Values from experiment

TbB2 (P6/mmm, Z = 1, diffraction) | lab-measured | unit cell volume 36.59 Å³
MnSeO3 (P21/c, Z = 8, 293 K, diffraction) | lab-measured | unit cell volume 573.9 Å³
HgBa2CaCu2O6 (Hg-1212, P4/mmm, 12 atoms per cell) | lab-measured | unit cell volume 187.7 Å³
TeH10C4S2Cl4 (P21, 42 atoms per cell, 120 K, diffraction) | lab-measured | unit cell volume 610.8 Å³
C3H9O5N (P212121, Z = 4, 150 K, diffraction) | lab-measured | unit cell volume 588.3 Å³
TbP (Fm-3m, Z = 4, powder) | lab-measured | unit cell volume 184.2 Å³
SiI4 (cubic, Pa-3, 40 atoms per cell, X-ray diffraction) | lab-measured | unit cell volume 1724 Å³
La2Co3Ge5 (orthorhombic U2Co3Si5 type, Ibam, Z = 4, powder X-ray diffraction) | lab-measured | unit cell volume 703.8 Å³
Ta2PdS6 (C2/m, 18 atoms per cell, diffraction) | lab-measured | unit cell volume 346.6 Å³
MgBe13 (NaZn13 type, Fm-3c, Z = 8) | lab-measured | unit cell volume 1049 Å³
Cr3B7ClO13 (F-43c, Z = 8, diffraction) | lab-measured | unit cell volume 1786 Å³
Al10V (cubic, Fd-3m, Z = 16) | lab-measured | unit cell volume 3044 Å³